Calculated properties

La6RhBi2 (space group P-62m) / r2SCAN+rVV10 / E_form: -0.8 eV per atom
RhTi2Se4 (space group C2/m) / r2SCAN / 4d orbital population per Rh atom (occupied states): 8.2 / normalized first moment of the occupied Rh 4d projected density of states about EF: -2.66 eV / 3d orbital population per Ti atom (occupied states): 2.8 / normalized first moment of the occupied Ti 3d projected density of states about EF: -2.69 eV / 4p orbital population per Se atom (occupied states): 4.5 / normalized first moment of the occupied Se 4p projected density of states about EF: -4.15 eV
AgZn2AlO4 (space group I-42m), calculated at 300 K / r2SCAN / frequency below which phonons contribute 50% of κL: 72 cm⁻¹ / frequency below which phonons contribute 90% of κL: 170 cm⁻¹
Sc3PtAg2 (space group Cmmm) / r2SCAN / density of states at the Fermi level: 0.66 per eV per atom
CsEu2F7 (space group Fd-3m) / PBEsol / energy to promote an f electron to empty band states (Hubbard-I limit): 9.1 eV
cubic yttrium(III) oxide (space group Ia-3), substitutional Ge on the Y site next to substitutional Zr on the Y site / HSE06 / M_tot (q = +2): 0 Bohr magnetons / M_tot (q = 0): 0 Bohr magnetons / M_tot (q = -1): 1 Bohr magnetons / M_tot (q = -2): 0 Bohr magnetons
Ti4MoC4N (space group R-3m) / r2SCAN / 3d orbital population per Ti atom (occupied states): 2.6 / normalized first moment of the occupied Ti 3d projected density of states about EF: -3.82 eV / 4d orbital population per Mo atom (occupied states): 4.5 / normalized first moment of the occupied Mo 4d projected density of states about EF: -4.31 eV / 2p orbital population per C atom (occupied states): 3.3 / normalized first moment of the occupied C 2p projected density of states about EF: -4.01 eV
Ti5FePd14 (space group P4/m), double counting: fixed, bands: pbesol, kelvin: 600 / PBEsol+DMFT at 600 K with a fixed double counting, paramagnetic / paramagnetic DMFT band gap: 0.0 eV / DMFT mass enhancement: 2.40 / DMFT-calculated electronic heat capacity coefficient per f.u.: 76.7 mJ/(mol K²) / maximum persistent local moment μ_loc (one Cartesian component, paramagnetic DMFT): 1.67 Bohr magnetons / largest equal-time local moment ⟨m_z²⟩^(1/2) from dynamical mean-field theory (DMFT): 2.30 Bohr magnetons
Na2NiRhF8 (space group Cmmm) / r2SCAN+U / net magnetization: 0.0 Bohr magnetons per atom
BaPuCl6 (space group R-3) / r2SCAN+rVV10 / VB effective density of states at room temperature: 4e+20 cm⁻³ / energy offset ΔE to the next same-spin valence band: 0.15 eV / magnitude of the VBM offset between spin channels: 0.67 eV
β-zirconium chloronitride, neutral N vacancy, N-rich / r2SCAN+rVV10 / formation energy of the unrelaxed defect: 4.03 eV
SrW2O6 (space group C2/m) / r2SCAN+U / effective mass of holes at 39° to the c-axis: 2.4 m₀ / hole effective mass along [010]: 5.5 m₀ / effective hole mass along a direction tilted 39° from the normal to the b–c plane: 15 m₀
ordered ZrTiSi0.25Ge0.75 (space group I4mm) / PBEsol / mean atomic volume: 18 Å³/atom
CeCo3B2 (space group P6/mmm) / rVV10 / longitudinal elastic wave velocity: 6.44 km/s / transverse sound velocity vt: 3.67 km/s / θ_Debye: 540 K [experiment: Debye temperature = 505 K (calorimetric, T^3 term of low-temperature specific heat)]
K3Cu2CrCl9 (space group C2/m) / r2SCAN+U / shortest Cu–Cl bond length: 2.26 Å / shortest Cr–Cl bond length: 2.35 Å / shortest K–Cl bond length: 3.20 Å
Be2ZnTe3 (space group Cc), neutral Be vacancy (site 2 of 2), relative to the pure elements, supercell of 36 atoms / HSE06 (remark: doubtful: it includes the strain energy of another functional's geometry) / defect formation energy: 2.9 eV